First-principles data

According to r²SCAN+U shifted to the HSE06 gap, calcium ferrite in Cmcm, no. 63 has a static refractive index n(0) of 2.21, an electronic part of the relative permittivity (εel) of 4.90, a n at 589 nm of 2.32, an optical anisotropy Δn in the long-wavelength limit of 0.040, a birefringence at a wavelength of 589 nm of 0.057 and an Abbe number of 14.
At the DFT-r2SCAN level, Ac2CN2Se2 in C2/m, no. 12 shows an energy offset between the first and second valence bands of 0.26 eV.
At the rSCAN level, double perovskite Ba2FeMoO6 in Fm-3m shows a magnetic moment per atom of 0.40 μB per atom. Measurements on it find a saturation moment per atom of 0.36 μB (powder, SQUID magnetometry).
According to DFT-r2SCAN, SbB3N4 in Amm2 has an average volume per atom of 12.4 A^3/atom.
At the r²SCAN+rVV10 level, L12 ScRh3 (100) on top of SnSe (010) (Cmcm) (remark: this method failed a lab check: work of separation) shows a work of separation W_sep of 2.01 J m-2.
According to r²SCAN with HSE06's shift, Al-doped TiO2 glass (21 cation % Al) (remark: a learned potential made the glass) has a calculated optical band gap (Tauc) of 4.071 eV and a refractive index n at λ = 633 nm of 2.272.
According to DFT-r2SCAN, Ir3V2Zn in P4/mmm, no. 123 has a magnetic moment per atom of 0.00 μB per atom.
At the DFT-r2SCAN level, Co4RhS8 in C2/m, no. 12 shows a Co-3d N(EF) per eV per Co atom of 0.78, a Rh-4d N(EF) per eV per Rh atom of 0.93 and a S-3p N(EF) per eV per S atom of 0.48.
According to DFT-r2SCAN, Na2O2STi in C2/c, no. 15 has a conduction-band effective mass of 2.90 m_0.
At the DFT-r2SCAN level, CrNaS4Ti in Cm, no. 8 shows a shortest Ti–S bond length of 2.35 Å, a shortest Cr–S bond length of 2.41 Å and a shortest Na–S bond length of 2.85 Å.
At the HSE06 with spin–orbit coupling level, electrons in K2PdF6 in P-3m1 shows a Seebeck coefficient at 900 K and a carrier concentration of 1e+18 cm⁻³ of -846 uV/K, a Seebeck coefficient at 900 K and a carrier concentration of 1e+19 cm⁻³ of -648 uV/K, a Seebeck coefficient at 900 K and a carrier concentration of 1e+20 cm⁻³ of -449 uV/K and a Seebeck coefficient at 900 K and a carrier concentration of 1e+21 cm⁻³ of -249 uV/K.
At the r²SCAN+D3(BJ) level, a neutral selenium vacancy defect (Vac_Se) (next to 2 Hf and 1 Zr) in HfSe3TeZr in C2/m, no. 12 (36-atom cell) (remark: doubtful: the moment doesn't fit the electron count, so bands are partly filled on this k-mesh) shows a calculated largest eigenvalue gap in the neighborhood of the Fermi level of 0.257 eV and a calculated gap between the highest occupied and lowest unoccupied levels of 0.000 eV.
At the DFT-r2SCAN level, Al2CoTa6 in P-62m, no. 189 shows a modulus of the aluminum nuclear quadrupole coupling e²Qq/h of 7.63 MHz and a highest-frequency Al NQR line of 2.29 MHz.
According to DFT-r2SCAN, barium orthogermanate in P2_1/c, no. 14 has an average volume per atom of 17.0 A^3/atom.
At the DFT-r2SCAN level, ScZr4Zn5 in P4/mmm shows a stiffness matrix element C11 of 141 GPa, a stiffness matrix element C12 of 88.6 GPa, a stiffness matrix element C13 of 91.2 GPa, a stiffness matrix element C33 of 139 GPa, a stiffness matrix element C44 of 75.3 GPa and a stiffness matrix element C66 of 74.2 GPa.
According to DFT-r2SCAN, Zr10Ga3Sb3 in P-62m has a nearest-neighbour spacing d(Zr–Zr) of 2.77 Å, a shortest Zr–Ga bond length of 2.83 Å and a shortest Zr–Sb bond length of 2.87 Å.
According to rVV10, WMo3S6Te2 in P3m1 has a lowest zone-center optical phonon frequency (negative if imaginary) of 16.75 cm⁻¹.
According to r²SCAN shifted to the HSE06 gap, CuHoS2 in Pnma, no. 62 (remark: 4f levels left out) has a calculated energy difference ΔE (absorption onset minus band gap) of 0.31 eV, a threshold energy for direct absorption of 10 per micrometer of 3.31 eV, an α_direct at λ = 589 nm of 0.00 per μm and an ideal PCE at 0.5 μm absorber thickness (direct transitions only) of 4.9 %.
According to DFT-r2SCAN, LaMg2Y2 in Cmcm, no. 63 has a ρ_calc of 4.00 g cm⁻³, an energy relative to competing phases of 26 meV per atom and a cohesive energy of 3.19 eV atom⁻¹.
According to r²SCAN+rVV10, HIPaSe in R3m, no. 160 has a shortest Pa–H bond length of 2.31 Å, a shortest Pa–Se bond length of 2.86 Å and a shortest H–I bond length of 3.09 Å.
At the DFT-HSE06 level, RbPuGeTe3 in P21/m shows a calculated lowest direct bandgap of 1.13 eV.
At the r²SCAN+rVV10 level, Br14FeZr6 in Cmce, no. 64 shows a stiffness matrix element C11 of 49.6 GPa, a stiffness matrix element C12 of 9.7 GPa, a stiffness matrix element C13 of 16.6 GPa, a stiffness matrix element C22 of 37.6 GPa, a stiffness matrix element C23 of 18.3 GPa and a stiffness matrix element C33 of 41.1 GPa.
At the DFT-r2SCAN level, C2CsO6Sr in C2/c, no. 15 shows a shortest C–O bond length of 1.27 Å, a shortest Sr–O bond length of 2.52 Å and a shortest Cs–O bond length of 3.06 Å.
At the r²SCAN+rVV10 with HSE06 band edges level, Cmcm BaZnOS(010) on P63mc ZnS(10-10) [4H polytype] shows a valence band offset Ev(BaZnOS) − Ev(ZnS) of -0.423 eV and a conduction band offset Ec(BaZnOS) − Ec(ZnS) of -0.486 eV.
According to r²SCAN+rVV10, Cm2GeBr2 in P-3m1 has an energy above the convex hull of 0.0 meV per atom, a cohesive energy of 4.57 eV atom⁻¹, a ρ_calc of 7.95 g cm⁻³, a total magnetic moment of 0.00 μB per formula unit and a formation energy E_f calculated with spin–orbit coupling (SOC) of -1.487 eV atom⁻¹.
According to r²SCAN+rVV10, Al4Ni in I4/mmm, no. 139 (remark: doubtful) has a density of electronic states g(E) within roughly 0.4 eV on either side of the Fermi level of 0.367 states/eV per atom.
According to DFT-r2SCAN, O7PSc3 in R3m, no. 160 (remark: has imaginary modes; without LO-TO splitting) has a highest Γ-point phonon frequency of 1049 cm⁻¹.
At the DFT-r2SCAN level, CoHf3Te2Ti3 in P-62m, no. 189 shows an electronic DOS at the Fermi energy of 0.59 per eV per atom.
According to r²SCAN+rVV10, C28H18Br4CuF2N2O2 in C2, no. 5 has a principal component of the electric field gradient at the nitrogen site of -4.78 ×10²¹ V/m², a N quadrupolar asymmetry parameter ηQ of 0.33, a modulus of the nitrogen nuclear quadrupole coupling e²Qq/h of 2.36 MHz, a highest-frequency N NQR line of 1.97 MHz, a principal component of the electric field gradient at the copper site of 8.03 ×10²¹ V/m² and a Cu quadrupolar asymmetry parameter ηQ of 0.81.
At the DFT-HSE06 level, CoOsZr2 in R-3m, no. 166 (-1.5% biaxial strain in the (110) plane) (remark: not the ground state) shows a density of electronic states g(E) within roughly 0.4 eV on either side of the Fermi level of 0.397 states/eV per atom, a largest single-site spin moment (m_max) of 1.862 Bohr magnetons, an E_strain of 7.806 meV per atom and a mean biaxial stress (tension positive) of -4.934 GPa.
According to DFT-HSE06, AgF8Rb6 in P-1, no. 2 has a maximum magnitude of the atomic-sphere moment μ(Ag) of 0.61 Bohr magnetons.
At the HSE06+BSE level, Ba2Br6RbTl in R3, no. 146 shows an EB of the lowest-lying direct exciton of 1.056 eV, an energy of the first bright exciton of 4.197 eV and a n at 589 nm including e–h interaction of 1.980.